CsBa2Nb4N8 (I4/mmm) was studied in a learned potential, harmonic, at constant volume, on a structure that the potential relaxed and DFT didn't, where its constant-volume heat capacity C_V at 298 K (MLIP, harmonic approximation) equals 296 J/(mol K). LiSr3SbO6 (R-3c) (element: Sb) was studied in r2SCAN, harmonic, where its band-edge frequency ratio f_upper/f_lower of the first phononic bandgap calculated with r2SCAN (1 if no gap exists) equals 1.11, its E_ZPE (r2SCAN) equals 54.9 meV/atom, its vibrational entropy S_vib at 298 K (r2SCAN) equals 258 J/(mol K), its antimony phonon band centre ω_av (r2SCAN) equals 246 cm^-1, its mean force constant of Sb (r2SCAN) equals 617 N/m and its RMS displacement of Sb along one axis at 0 K (r2SCAN) equals 0.0291 angstrom. Within PET-OMAD-S (machine-learned potential), wurtzite ZnTe (pressure: 4.5 GPa) is found to have a lowest zone-center optical phonon frequency (negative if imaginary) of 33.93 cm^-1, a directionally averaged linear coefficient of thermal expansion (CTE) at room temperature of 3.524 ppm/°C, a basal-plane linear expansion coefficient α_⊥ at room temperature of 3.337 ppm/°C, a linear thermal expansion coefficient parallel to the c axis at room temperature of 3.897 ppm/°C, a mean Gruneisen parameter ⟨γ⟩ (300 K) of 0.485 and an isobaric heat capacity C_p at room temperature of 47.62 J/(mol K). In experiments on ZnTe (F-43m) at ambient pressure, the linear thermal expansion coefficient is 8.2 10⁻⁶/K (300 K). In experiments on ZnTe (sphalerite, F-43m) at ambient pressure, the linear thermal expansion coefficient is 8.19 10⁻⁶/K (300 K) and the heat capacity is 51 J/(mol K) (298 K). In experiments on ZnTe (zincblende, F-43m) at ambient pressure, the linear thermal expansion coefficient is 8.4 10⁻⁶/K (300 K) and the Grüneisen parameter is 0.07 (low-temperature limit, from thermal expansion). Within PET-OMat, by thermodynamic integration, B2 NiAl is found to have a melting temperature from a universal interatomic potential of 1874 K, a heat of fusion by a universal potential of 56.6 kJ/mol and a ΔV_fus/V from a universal MLIP of 10.5 %. Measurements on it find a melting point of 1682 °C (B2, DTA). KNaSe (P4/nmm) (element: K) was studied in a learned potential, harmonic, on a structure that the potential relaxed and DFT didn't, where its upper edge divided by lower edge of the lowest-frequency gap in the phonon spectrum computed with a machine-learning force field (1 without a gap) equals 1, its vibrational zero-point energy calculated with a machine learning force field equals 23.8 meV/atom, its vibrational entropy at 298 K by a learned potential equals 118.8 J/(mol K), its MLIP-predicted mean potassium phonon frequency equals 104 cm^-1 and its √⟨u²⟩ per Cartesian direction for K at T = 298 K (machine-learned force field) equals 0.156 angstrom. rock-salt BaO was studied in PET-OMAD-S (machine-learned potential), where its directionally averaged linear coefficient of thermal expansion (CTE) at room temperature equals 17.99 ppm/°C, its mean Gruneisen parameter ⟨γ⟩ (300 K) equals 2.084, its isobaric heat capacity C_p at room temperature equals 48.74 J/(mol K) and its absolute entropy at 298.15 K equals 74.96 J/(mol K). In the lab, BaO (Fm-3m) shows a linear thermal expansion coefficient of 17.8 10⁻⁶/K (cubic), a Grüneisen parameter of 1.56, a heat capacity of 47.78 J/(mol K) and a standard entropy of 70.42 J/(mol K) (298 K). PrNi2Pt3 (P6/mmm) was studied in r2SCAN, quasi-harmonic to first order, at constant pressure, with the electrons' part, if any, where its heat capacity at constant pressure at room temperature (r2SCAN) equals 148.8 J/(mol K). Within a learned potential, quasi-harmonic to first order, at constant pressure, on a structure that the potential relaxed and DFT didn't, Ce4Rh3 (I-43d) is found to have a constant-pressure heat capacity at room temperature from a machine-learning potential of 173.6 J/(mol K). BNO4 (I-4) was studied in PET-OMAD-S (machine-learned potential), where its lowest zone-center optical phonon frequency (negative if imaginary) equals 294.2 cm^-1, its directionally averaged linear coefficient of thermal expansion (CTE) at room temperature equals 6.189 ppm/°C, its mean Gruneisen parameter ⟨γ⟩ (300 K) equals 0.839, its isobaric heat capacity C_p at room temperature equals 75.66 J/(mol K) and its absolute entropy at 298.15 K equals 50.184 J/(mol K). B2 MgAu was studied in GGA-PBEsol, where its directionally averaged linear coefficient of thermal expansion (CTE) at room temperature equals 19.09 ppm/°C, its mean Gruneisen parameter ⟨γ⟩ (300 K) equals 2.346, its isobaric heat capacity C_p at room temperature equals 49.50 J/(mol K) and its absolute entropy at 298.15 K equals 80.42 J/(mol K). When it is measured, the heat capacity is 49.8 J/(mol K) (290 to 373 K, mean over 17-100 C). LaTbO3 (P3m1) was studied in a learned potential, quasi-harmonic to first order, at constant pressure, on a structure that the potential relaxed and DFT didn't, where its constant-pressure heat capacity at room temperature from a machine-learning potential equals 107.5 J/(mol K). Within a learned potential, harmonic, at constant volume, on a structure that the potential relaxed and DFT didn't, SrNiN (P4_2/mmc) is found to have a constant-volume heat capacity C_V at 298 K (MLIP, harmonic approximation) of 62.1 J/(mol K). Within GGA-PBEsol, L12 Ag3Au (Pm-3m) is found to have a directionally averaged linear coefficient of thermal expansion (CTE) at room temperature of 15.71 ppm/°C, a mean Gruneisen parameter ⟨γ⟩ (300 K) of 2.563, an isobaric heat capacity C_p at room temperature of 101.48 J/(mol K) and an absolute entropy at 298.15 K of 169.72 J/(mol K). Within PBEsol, harmonic, ThSb (Fm-3m) is found to have a PBEsol highest phonon frequency ω_max of 162 cm^-1, a most negative phonon frequency (PBEsol, 0 if no imaginary modes) of 0 cm^-1, a minimum PBEsol ω_opt at Γ (< 0 if imaginary) of 162 cm^-1, a constant-volume heat capacity at 298 K (PBEsol, harmonic approximation) of 48.6 J/(mol K), an average Sb vibrational frequency (PBEsol) of 127 cm^-1 and a PBEsol rms displacement of Sb along one axis at 298 K of 0.093 angstrom. LiBaBi (Pnma) was studied in PBEsol, quasi-harmonic to first order, at constant pressure, with the electrons' part, if any, where its isobaric heat capacity C_p at room temperature (PBEsol) equals 73.2 J/(mol K). Ca3Y5As4 (R-3m) (element: Ca) was studied in PBEsol, harmonic, at constant volume, where its constant-volume heat capacity at 298 K (PBEsol, harmonic approximation) equals 287 J/(mol K). Within GGA-PBEsol, In2GaP2As (I-4m2) is found to have a lowest zone-center optical phonon frequency (negative if imaginary) of 53.74 cm^-1, a directionally averaged linear coefficient of thermal expansion (CTE) at room temperature of 4.982 ppm/°C, a mean Gruneisen parameter ⟨γ⟩ (300 K) of 0.646, an isobaric heat capacity C_p at room temperature of 137.52 J/(mol K) and an absolute entropy at 298.15 K of 196.80 J/(mol K). Within PET-OMAD-S (machine-learned potential), BaAlGeH (P3m1) is found to have a directionally averaged linear coefficient of thermal expansion (CTE) at room temperature of 15.23 ppm/°C, a mean Gruneisen parameter ⟨γ⟩ (300 K) of 1.331, an isobaric heat capacity C_p at room temperature of 77.56 J/(mol K) and an absolute entropy at 298.15 K of 111.48 J/(mol K). Within GGA-PBEsol, ordered Na0.75Li0.25 (Fm-3m) (remark: doubtful) is found to have a directionally averaged linear coefficient of thermal expansion (CTE) at room temperature of 56.67 ppm/°C, a mean Gruneisen parameter ⟨γ⟩ (300 K) of 1.195, an isobaric heat capacity C_p at room temperature of 26.11 J/(mol K) and an absolute entropy at 298.15 K of 43.92 J/(mol K). Within a learned potential, harmonic, on a structure that the potential relaxed and DFT didn't, TlCuBe2Te4 (I-4) is found to have an upper edge divided by lower edge of the lowest-frequency gap in the phonon spectrum computed with a machine-learning force field (1 without a gap) of 2.38, a vibrational zero-point energy calculated with a machine learning force field of 36.2 meV/atom and a vibrational entropy at 298 K by a learned potential of 284.8 J/(mol K). PdBr2 (Pnnm) was studied in r2SCAN+rVV10, harmonic, where its band-edge frequency ratio f_upper/f_lower of the first phononic bandgap calculated with r2SCAN (1 if no gap exists) equals 1.18, its E_ZPE (r2SCAN) equals 25.2 meV/atom and its vibrational entropy S_vib at 298 K (r2SCAN) equals 123.9 J/(mol K). In experiments on PdBr2 (monoclinic, P21/c), the standard entropy is 140 J/(mol K). tetragonal TiH2 (pressure: 12 GPa) was studied in PET-OMAD-S (machine-learned potential), where its lowest zone-center optical phonon frequency (negative if imaginary) equals 1243 cm^-1, its directionally averaged linear coefficient of thermal expansion (CTE) at room temperature equals 6.394 ppm/°C, its mean Gruneisen parameter ⟨γ⟩ (300 K) equals 1.553, its isobaric heat capacity C_p at room temperature equals 25.845 J/(mol K) and its absolute entropy at 298.15 K equals 25.125 J/(mol K). Experimentally, TiH2 (Fm-3m) at ambient pressure has a linear thermal expansion coefficient of 12.53 10⁻⁶/K (powder, 303 to 673 K, in-situ EXAFS). Experimentally, TiH2 (I4/mmm) at ambient pressure has a heat capacity of 30.3 J/(mol K) (298.15 K) and a standard entropy of 29.7 J/(mol K) (298.15 K). Within PET-OMat, anharmonic (SCPH), at 300 K, on a structure that the potential relaxed and DFT didn't, BiMoI4Br2 (C2) (temperature: 300) is found to have a volume at room temperature from SCPH with a machine-learned potential of 55.93 Å³/atom and a S_vib (300 K, SCPH, MLIP) of 409.6 J/(mol K). Within GGA-PBEsol, CsCl-type RhGa is found to have a directionally averaged linear coefficient of thermal expansion (CTE) at room temperature of 10.79 ppm/°C, a mean Gruneisen parameter ⟨γ⟩ (300 K) of 2.326, an isobaric heat capacity C_p at room temperature of 48.84 J/(mol K) and an absolute entropy at 298.15 K of 66.50 J/(mol K). Within PET-OMAD-S (machine-learned potential), TaMo2 (I4/mmm) is found to have a lowest zone-center optical phonon frequency (negative if imaginary) of 160.7 cm^-1, a directionally averaged linear coefficient of thermal expansion (CTE) at room temperature of 5.276 ppm/°C, a basal-plane linear expansion coefficient α_⊥ at room temperature of 5.003 ppm/°C, a linear thermal expansion coefficient parallel to the c axis at room temperature of 5.821 ppm/°C, a mean Gruneisen parameter ⟨γ⟩ (300 K) of 1.531 and an isobaric heat capacity C_p at room temperature of 70.68 J/(mol K). Within GGA-PBEsol, Li (Fm-3m) is found to have a directionally averaged linear coefficient of thermal expansion (CTE) at room temperature of 37.34 ppm/°C, a mean Gruneisen parameter ⟨γ⟩ (300 K) of 0.827, an isobaric heat capacity C_p at room temperature of 23.49 J/(mol K) and an absolute entropy at 298.15 K of 26.23 J/(mol K). In the lab, Li (Im-3m) shows a linear thermal expansion coefficient of 46 10⁻⁶/K (293 K, recommended value), a Grüneisen parameter of 0.878 (295 K, measured P-V-T equation of state) and a standard entropy of 28 J/(mol K) (298.2 K, heat capacity integration). In the lab, Li (bcc, Im-3m) shows a heat capacity of 24.8 J/(mol K) (298 K). Within PET-OMAD-S (machine-learned potential), Ni3OsAl4 (Im-3m) is found to have a directionally averaged linear coefficient of thermal expansion (CTE) at room temperature of 10.61 ppm/°C, a mean Gruneisen parameter ⟨γ⟩ (300 K) of 1.884, an isobaric heat capacity C_p at room temperature of 180.80 J/(mol K) and an absolute entropy at 298.15 K of 204.96 J/(mol K). Within r2SCAN, harmonic, at constant volume, Li3FeMoO5 (P-1) is found to have a r²SCAN-calculated harmonic lattice heat capacity C_v at 298 K of 193 J/(mol K). Within a learned potential, harmonic, on a structure that the potential relaxed and DFT didn't, LiTi4Si4 (C2/m) is found to have an upper edge divided by lower edge of the lowest-frequency gap in the phonon spectrum computed with a machine-learning force field (1 without a gap) of 1.08, a vibrational zero-point energy calculated with a machine learning force field of 55.9 meV/atom and a vibrational entropy at 298 K by a learned potential of 180.9 J/(mol K). Within DFT-LDA, fcc Al (pressure: 12 GPa) is found to have a directionally averaged linear coefficient of thermal expansion (CTE) at room temperature of 11.29 ppm/°C, a mean Gruneisen parameter ⟨γ⟩ (300 K) of 1.778, an isobaric heat capacity C_p at room temperature of 22.34 J/(mol K) and an absolute entropy at 298.15 K of 22.12 J/(mol K). As measured, Al (Fm-3m) at ambient pressure has a linear thermal expansion coefficient of 24 10⁻⁶/K (350 K). As measured, Al (fcc, Fm-3m) at ambient pressure has a Grüneisen parameter of 2.17, a heat capacity of 24.8 J/(mol K) and a standard entropy of 28.3 J/(mol K) (298 K). Within PET-OMAD-S (machine-learned potential), CaMg2Bi2 (P-3m1) is found to have a lowest zone-center optical phonon frequency (negative if imaginary) of 57.94 cm^-1, a directionally averaged linear coefficient of thermal expansion (CTE) at room temperature of 18.40 ppm/°C, a basal-plane linear expansion coefficient α_⊥ at room temperature of 14.06 ppm/°C, a linear thermal expansion coefficient parallel to the c axis at room temperature of 27.07 ppm/°C, a mean Gruneisen parameter ⟨γ⟩ (300 K) of 1.458 and an isobaric heat capacity C_p at room temperature of 122.45 J/(mol K). YCu3Te3 (R-3) was studied in a learned potential, quasi-harmonic to first order, at constant pressure, on a structure that the potential relaxed and DFT didn't, where its constant-pressure heat capacity at room temperature from a machine-learning potential equals 174.3 J/(mol K).